DFT results

When BaSnS2 (P21/c) is measured, the band gap is 2.4 eV (monoclinic). DD-RSH-CAM with spin-orbit coupling gives BaSnS₂ [P2₁/c] a computed band gap Eg of 2.6 eV.
DFT-PBEsol predicts that CaC₂ [I4/mmm] (remark: doubtful) has a reciprocal of the direction-averaged inverse hole effective mass of 2.216 mₑ.
DFT (r2SCAN) predicts that GePN₃ [P2₁] has a signed distance to the hull of all other phases (positive above) of 24 meV atom⁻¹.
Measurements on unstrained Ir (Fm-3m) find a volume of 14.15 Å³/atom (diffraction). DFT-PBEsol gives Ir (+1.5% biaxial strain in the (001) plane) an atomic volume of 14 Å³ per atom.
PBEsol+D3(BJ) predicts that a free-standing 2D crystal of SnSSe [Cm] (2 layers) has a cleavage energy Ecl of 0.6 J/m2.
DFT (r2SCAN) predicts that the La₂ON (101̄7) surface [R3̄m] has a work function of 2.1 eV.
DFT (r2SCAN) gives CuPtPS₂ [Cmc2₁] a formation energy per atom of -0.5 eV atom⁻¹.
Measurements on AlSb (F-43m) find a volume of 28.86 Å³/atom (diffraction). DFT (LDA) predicts that AlSb has an atomic volume of 28 Å³ per atom.